Calculated properties

compound & symmetry & system & experiment & theory & remark & formation energy per atom [eV/atom] \\
\hline
Bi3Se4 & R-3m & - & formation enthalpy -204.5 kJ/mol, or -0.3028 eV/atom (powder, 298 K, EMF of concentration cells) & r2SCAN+rVV10 & - & -0.34 \\
Ti2TaNbBi2 & P21/m & 2 + 2 superlattice & - & MS-PBEl & doubtful: it includes the strain energy of another functional's geometry & -0.01 \\
HfMoS2Te2 & P-6m2 & - & - & RPA@r2SCAN & - & -0.68 \\
SrCaLa2CoTe2O12 & R3 & - & - & GGA-PBEsol & - & -2.22 \\
La2Co12As7 & P-6 & - & - & r²SCAN & - & -0.35 \\
Cu2(CH4N2S)(CN)2 & P21 & - & - & r²SCAN & - & -0.02 \\
GdZn3N16H32SeCl7 & Pm & - & - & r2SCAN+rVV10 & - & -0.51 \\
Hg2CdO2(SeO4) & P-1 & - & - & r²SCAN & - & -0.78 \\
Pb4TiRuO8 & Cmmm & - & - & LAK & doubtful: it includes the strain energy of another functional's geometry & -1.78 \\
Hf2TaVS4Se4 & C2/m & - & - & optB86b-vdW & doubtful: it includes the strain energy of another functional's geometry & -1.19 \\
Au2PtZn4 & R-3m & - & - & HSE & doubtful: it includes the strain energy of another functional's geometry & -0.36 \\
TiVC & Cm & - & - & OFR2 & doubtful: it includes the strain energy of another functional's geometry & -0.62 \\
TiHf2TaO8 & C222 & - & - & GGA-PBEsol & not the ground state & -3.20 \\
C19H18ClNO & P-1 & - & - & r2SCAN+rVV10 & - & -0.11 \\
Y2Mo3Si4 & P21/c & - & - & r²SCAN & - & -0.69 \\
Hg4SSeTe2 & P3m1 & - & - & DFT-LDA & doubtful: it includes the strain energy of another functional's geometry & -0.13 \\